First-principles data

| crystal | space group | experimental value | method | remark | result |
|---|---|---|---|---|---|
| AlBa₂Ge | P2₁/m | - | DFT (r2SCAN) | - | stiffness coefficient c44 27.2 GPa; stiffness coefficient c55 15.4 GPa; stiffness coefficient c66 14.1 GPa; stiffness coefficient c15 4.1 GPa; stiffness coefficient c25 1.0 GPa; stiffness coefficient c35 1.4 GPa |
| α-SrCN₂ | Pnma | - | DFT (r2SCAN) | - | stiffness coefficient c11 84.8 GPa; stiffness coefficient c12 34.5 GPa; stiffness coefficient c13 57.6 GPa; stiffness coefficient c22 85.3 GPa; stiffness coefficient c23 39.5 GPa; stiffness coefficient c33 78.8 GPa |
| Ni7Si3 | C2/m | - | DFT (r2SCAN) | - | stiffness coefficient c46 8.3 GPa |
| Pt₅PdV₄ | P4/mmm | - | DFT (r2SCAN) | - | stiffness coefficient c11 450 GPa; stiffness coefficient c12 57.0 GPa; stiffness coefficient c13 149 GPa; stiffness coefficient c33 368 GPa; stiffness coefficient c44 126 GPa; stiffness coefficient c66 55.9 GPa |
| Sn₄Ag₃CaBa₂ | P4̄m2 | - | DFT (r2SCAN) | - | stiffness coefficient c11 56.5 GPa; stiffness coefficient c12 38.0 GPa; stiffness coefficient c13 41.3 GPa; stiffness coefficient c33 61.9 GPa; stiffness coefficient c44 20.8 GPa; stiffness coefficient c66 22.2 GPa |
| SrSbAsO₆ | P312 | - | DFT (r2SCAN) | - | stiffness coefficient c11 263 GPa; stiffness coefficient c12 115 GPa; stiffness coefficient c13 55.3 GPa; stiffness coefficient c33 127 GPa; stiffness coefficient c44 44.6 GPa; stiffness coefficient c15 19.1 GPa |
| La6Mg2CO | Fm-3m | - | DFT (r2SCAN) | - | stiffness coefficient c11 96.8 GPa; stiffness coefficient c12 32.7 GPa; stiffness coefficient c44 31.6 GPa |
| SnPdSm | Pnma | - | DFT (r2SCAN) | - | stiffness coefficient c44 44.7 GPa; stiffness coefficient c55 40.8 GPa; stiffness coefficient c66 38.7 GPa |
| IrNi₄Sc₅ | P4/mmm | - | DFT (r2SCAN) | - | stiffness coefficient c11 199 GPa; stiffness coefficient c12 88.7 GPa; stiffness coefficient c13 93.4 GPa; stiffness coefficient c33 193 GPa; stiffness coefficient c44 56.4 GPa; stiffness coefficient c66 55.8 GPa |
| CoGe | Pnma | - | DFT (r2SCAN) | - | stiffness coefficient c44 108 GPa; stiffness coefficient c55 138 GPa; stiffness coefficient c66 138 GPa |
| AuFeY₄ | C2/c | - | DFT (r2SCAN) | - | stiffness coefficient c46 -0.8 GPa |
| kotoite (Mg₃B₂O₆) | - | - | DFT (r2SCAN) | - | stiffness coefficient c11 325 GPa; stiffness coefficient c12 74.7 GPa; stiffness coefficient c13 71.7 GPa; stiffness coefficient c22 239 GPa; stiffness coefficient c23 53.5 GPa; stiffness coefficient c33 273 GPa |
| Ag2HfTe3 | C2/m | - | r²SCAN+rVV10 | - | stiffness coefficient c44 20.2 GPa; stiffness coefficient c55 22.1 GPa; stiffness coefficient c66 10.1 GPa; stiffness coefficient c15 4.8 GPa; stiffness coefficient c25 7.7 GPa; stiffness coefficient c35 7.0 GPa |
| Cu2MnAl Heusler alloy | Fm-3m | C11 = 135.3 GPa (bcc, 298 K), C12 = 96.8 GPa (300 K, sound velocities), C44 = 94.1 GPa (300 K, sound velocities) | DFT (r2SCAN) | - | stiffness coefficient c11 153 GPa; stiffness coefficient c12 121 GPa; stiffness coefficient c44 113 GPa |
| NiCo₂Ti | P4/mmm | - | DFT (r2SCAN) | - | stiffness coefficient c11 297 GPa; stiffness coefficient c12 177 GPa; stiffness coefficient c13 140 GPa; stiffness coefficient c33 240 GPa; stiffness coefficient c44 144 GPa; stiffness coefficient c66 118 GPa |
| LaAg6Al2 | P4/mmm | - | DFT (r2SCAN) | - | stiffness coefficient c11 124 GPa; stiffness coefficient c12 47.0 GPa; stiffness coefficient c13 84.8 GPa; stiffness coefficient c33 107 GPa; stiffness coefficient c44 49.8 GPa; stiffness coefficient c66 17.5 GPa |
| PdLaCa₂ | Cmcm | - | DFT (r2SCAN) | - | stiffness coefficient c11 54.8 GPa; stiffness coefficient c12 21.4 GPa; stiffness coefficient c13 19.8 GPa; stiffness coefficient c22 40.3 GPa; stiffness coefficient c23 14.9 GPa; stiffness coefficient c33 39.9 GPa |
| IrFe₄Ti₅ | P4/mmm | - | DFT (r2SCAN) | - | stiffness coefficient c11 236 GPa; stiffness coefficient c12 53.2 GPa; stiffness coefficient c13 21.0 GPa; stiffness coefficient c33 161 GPa; stiffness coefficient c44 60.1 GPa; stiffness coefficient c66 75.7 GPa |
| Ru₃Ti₂Hf | P4/mmm | - | DFT (r2SCAN) | - | stiffness coefficient c11 429 GPa; stiffness coefficient c12 110 GPa; stiffness coefficient c13 120 GPa; stiffness coefficient c33 432 GPa; stiffness coefficient c44 87.8 GPa; stiffness coefficient c66 88.0 GPa |
| α-GaAgO₂ | - | - | DFT (r2SCAN) | - | stiffness coefficient c11 259 GPa; stiffness coefficient c12 94.6 GPa; stiffness coefficient c13 79.6 GPa; stiffness coefficient c33 449 GPa; stiffness coefficient c44 13.3 GPa; stiffness coefficient c14 2.6 GPa |
| Ga₂NiTb | Cmcm | - | DFT (r2SCAN) | - | stiffness coefficient c11 186 GPa; stiffness coefficient c12 76.9 GPa; stiffness coefficient c13 102 GPa; stiffness coefficient c22 136 GPa; stiffness coefficient c23 45.6 GPa; stiffness coefficient c33 170 GPa |
| CrBiAsO₆ | C2 | - | r²SCAN+U | - | stiffness coefficient c11 321 GPa; stiffness coefficient c12 126 GPa; stiffness coefficient c13 97.5 GPa; stiffness coefficient c22 308 GPa; stiffness coefficient c23 92.7 GPa; stiffness coefficient c33 199 GPa |
| CoMnB₃ | Cmcm | - | DFT (r2SCAN) | - | stiffness coefficient c11 348 GPa; stiffness coefficient c12 145 GPa; stiffness coefficient c13 140 GPa; stiffness coefficient c22 566 GPa; stiffness coefficient c23 133 GPa; stiffness coefficient c33 514 GPa |
| Al₄NiCa | Pmma | - | DFT (r2SCAN) | - | stiffness coefficient c11 166 GPa; stiffness coefficient c12 51.9 GPa; stiffness coefficient c13 30.2 GPa; stiffness coefficient c22 175 GPa; stiffness coefficient c23 45.8 GPa; stiffness coefficient c33 128 GPa |
| Ag5Si2S7 | Cc | - | DFT (r2SCAN) | - | stiffness coefficient c46 2.6 GPa |
| Ga₅Zn₄Mg | C2/m | - | DFT (r2SCAN) | elastically unstable | stiffness coefficient c46 4.6 GPa |
| MgY₃N | Pm3̄m | - | DFT (r2SCAN) | - | stiffness coefficient c11 137 GPa; stiffness coefficient c12 45.1 GPa; stiffness coefficient c44 59.5 GPa |
| Ni₅Sb₂ | C2/m | - | DFT (r2SCAN) | - | stiffness coefficient c44 67.9 GPa; stiffness coefficient c55 55.5 GPa; stiffness coefficient c66 67.7 GPa; stiffness coefficient c15 -5.6 GPa; stiffness coefficient c25 -5.5 GPa; stiffness coefficient c35 14.1 GPa |
| Ga₇AuLa₂ | P4mm | - | DFT (r2SCAN) | - | stiffness coefficient c11 104 GPa; stiffness coefficient c12 61.2 GPa; stiffness coefficient c13 68.7 GPa; stiffness coefficient c33 124 GPa; stiffness coefficient c44 51.3 GPa; stiffness coefficient c66 38.3 GPa |
| YRhPt | Imma | - | DFT (r2SCAN) | - | stiffness coefficient c11 271 GPa; stiffness coefficient c12 106 GPa; stiffness coefficient c13 139 GPa; stiffness coefficient c22 285 GPa; stiffness coefficient c23 139 GPa; stiffness coefficient c33 241 GPa |
| Cu₄Ba₃Si₂ | C2/m | - | DFT (r2SCAN) | - | stiffness coefficient c44 20.2 GPa; stiffness coefficient c55 15.4 GPa; stiffness coefficient c66 12.6 GPa; stiffness coefficient c15 -8.4 GPa; stiffness coefficient c25 0.7 GPa; stiffness coefficient c35 1.7 GPa |
| PdNiAg₂F₆ | P1̄ | - | r²SCAN+U | - | stiffness coefficient c44 15.3 GPa; stiffness coefficient c55 15.8 GPa; stiffness coefficient c66 15.4 GPa; stiffness coefficient c14 -5.1 GPa; stiffness coefficient c15 6.3 GPa; stiffness coefficient c16 -8.5 GPa |